compound & space group & case & theory & remark & electronic specific heat coefficient C_el/T [mJ/(mol K²)] & expt. \\
\hline
1T-NbTe2 & - & uniaxially strained by -2.4% along [11-20] & PBEsol+DMFT & - & 5.556 & unstrained NbTe2 (C2/m): Sommerfeld coefficient = 3 mJ/(mol K²) \\
Nb2CN & Cmc21 & - & PBEsol+DMFT & - & 5.220 & - \\
VSe2 & R-3m & - & PBEsol+DMFT & - & 12.744 & - \\
CaNi3Al2 & P6/mmm & - & PBEsol+DMFT & - & 4.878 & - \\
Al1 Fe3 Ge2 & P6/mmm, No. 191 & - & PBEsol+DMFT & - & 96.54 & - \\
In1 N1 Ti2 & R-3m, No. 166 & - & PBEsol+DMFT & - & 7.888 & - \\
beta-Mn-type Mo3Al2C (001) & - & film 5.1 angstroms in thickness & PBEsol+DMFT & - & 15.900 & - \\
C1 Ti1 Zr1 (001) & C2/m, No. 12 & film 10.8 angstroms in thickness & PBEsol+DMFT & - & 6.954 & - \\
C1 Cr2 Ga2 Y1 & P4/mmm, No. 123 & - & PBEsol+DMFT & - & 22.260 & - \\
Cr1 Mn3 P4 & Pm, No. 6 & - & PBEsol+DMFT & - & 45.400 & - \\
Co3 Ir3 Ta1 W1 & Amm2, No. 38 & under 5 GPa & PBEsol+DMFT & - & 19.208 & - \\
Ni1 Pt2 Zn1 (100) & I4/mmm, No. 139 & film 9.7 angstroms in thickness & PBEsol+DMFT & - & 30.212 & - \\
Co1 Cu4 In1 & F-43m, No. 216 & - & PBEsol+DMFT & not the ground state & 32.088 & - \\
Ga4 Mn1 & Im-3m, No. 229 & (111)-plane biaxial strain: +2%, cell clamped out of plane & PBEsol+DMFT & - & 21.010 & Ga4 Mn1 (Im-3m): Sommerfeld coefficient = 9.15 mJ/(mol K²) (at low temperatures, by relaxation calorimetry, on several crystals glued together) \\
Ni1 Pd1 Pt2 Sc4 & R-3m, No. 166 & - & PBEsol+DMFT & - & 14.040 & - \\
Ni1 Rh5 & P4/mmm, No. 123 & uniaxially strained by -1% along [001] & PBEsol+DMFT & - & 27.336 & - \\
NbSn2 & I4/mcm & - & PBEsol+DMFT & - & 5.148 & - \\
S3 V2 & R-3c, No. 167 & - & PBEsol+DMFT & - & 6.825 & - \\
Nb1 Si1 Zr1 & Ima2, No. 46 & cell parameters taken from ZrWSi & PBEsol+DMFT & - & 4.440 & - \\
Rh1 V1 & P4/mmm, No. 123 & +2.25% [110]/[001] shear strain & PBEsol+DMFT & - & 7.246 & - \\
Al1 As1 Ni5 & P4/mmm, No. 123 & - & PBEsol+DMFT & - & 3.206 & - \\
Al1 Co1 Cu1 Ti1 & Pmmm, No. 47 & - & PBEsol+DMFT & - & 10.332 & - \\
Co1 Te1 & P6_3/mmc, No. 194 & cell parameters taken from CrTe & PBEsol+DMFT & - & 25.28 & - \\
Au2 Nb3 Zr3 & R32, No. 155 & - & PBEsol+DMFT & - & 7.848 & - \\